Sr2CrZrO6 in I4/m
functional: r2SCAN+U
first-neighbor distance r(Cr–O): 1.89 Å
first-neighbor distance r(Zr–O): 2.07 Å
first-neighbor distance r(Sr–O): 2.63 Å

HfZrPd2Cu2Al2 in P-4m2
functional: PET-OMAD-S (machine-learned potential)
min. optical phonon freq. at Γ (imag. as negative): 22.80 cm⁻¹

Na3Mn2PaTe6 in C2/m
functional: r2SCAN+rVV10 shifted to the HSE06 gap
computed energy difference ΔE (absorption onset minus band gap): 0.25 eV
direct optical absorption onset E_onset at 10 μm⁻¹: 2.11 eV
α_dir(589 nm): 8.5 per μm
ideal PCE at 0.5 μm absorber thickness (direct transitions only): 20.8 %

GeP₂ in Pbam
functional: r2SCAN+rVV10
K_0: 28 GPa

SrPdP in P6₃/mmc
functional: r²SCAN
ħω_p: 4.8 eV
root-mean-square Fermi velocity: 0.66 ×10⁶ m/s
spin-summed density of states at the Fermi energy: 0.45 per eV per atom
electron–phonon coupling constant λ: 0.47
transport electron-phonon coupling constant: 0.55
median phonon energy weighted by α_tr²F(ω)/ω: 13 meV

HfCuIn in P-62m, (0001) biaxial strain, ε = +1.5%
functional: r²SCAN
atomic volume: 18.2 A^3/atom

Sr2Pt4Sn3Sb in P-4m2
functional: r²SCAN
width of the energy range where the principal components of Re ε differ in sign: 0.00 eV
average imaginary part of the interband relative permittivity (800–2500 nm): 36

BaPd5Ga2 in Immm
functional: r²SCAN
plasma energy ħω_p: 3.93 eV
rms electron group velocity at E_F: 6.34 ×10⁵ m/s
ρ_0λ product: 21.7 ×10⁻¹⁶ Ω m²
lowest plasma frequency ω_p: 3.22 eV
maximum plasma energy ħω_p: 4.83 eV
figure of merit ρλ along the optimal transport axis: 15.6 ×10⁻¹⁶ Ω m²

Na₂CrH₂F₈ in C2/m
functional: HSE
optical permittivity ε_opt: 2.12
refractive index n: 1.46
n_max − n_min: 0.018
below-gap reflectance: 0.035
electronic dipole polarizability: 9.14 Å³ per formula unit

CoPd₂ in Pnma
functional: r²SCAN
magnetic moment: 0.93 Bohr magnetons per atom

Lu₂C₂N₄O in C2/c, in the La₂C₂N₄O lattice
functional: HSE06+BSE
remark: doubtful
exciton binding energy (lowest direct state): 0.584 eV
spectral position of the lowest-energy bright exciton: 3.987 eV
n at 589 nm including e–h interaction: 2.205

hcp Al
functional: GGA-PBEsol
atomic volume: 16.3 A^3/atom
experiment: Al (Fm-3m): volume = 16.41 Å³/atom (diffraction)

Al2S2BrI in Pmm2
functional: MACE-MPA-0+D3(BJ) (machine-learned potential)
Hill-averaged shear modulus G_H: 20.08 GPa
isotropic Young's modulus in the Voigt–Reuss–Hill (VRH) scheme: 48.11 GPa
Hill-averaged Poisson ratio: 0.198

Nb₂CBi₂ in R-3m
functional: r2SCAN+rVV10
mass density: 9.83 g/cm^3

ZnZrF6 in R-3
functional: r²SCAN
vibrational free energy at 50 K: 49 meV per atom
vibrational free energy at 100 K: 46 meV per atom
vibrational free energy at 200 K: 32 meV per atom
vibrational free energy at 298 K: 9 meV per atom
vibrational free energy at 600 K: -101 meV per atom
vibrational free energy at 1000 K: -304 meV per atom

Y6As5S in C2/m
functional: r²SCAN
stiffness coefficient c11: 158 GPa
stiffness coefficient c12: 40.6 GPa
stiffness coefficient c13: 52.7 GPa
stiffness coefficient c22: 159 GPa
stiffness coefficient c23: 53.5 GPa
stiffness coefficient c33: 146 GPa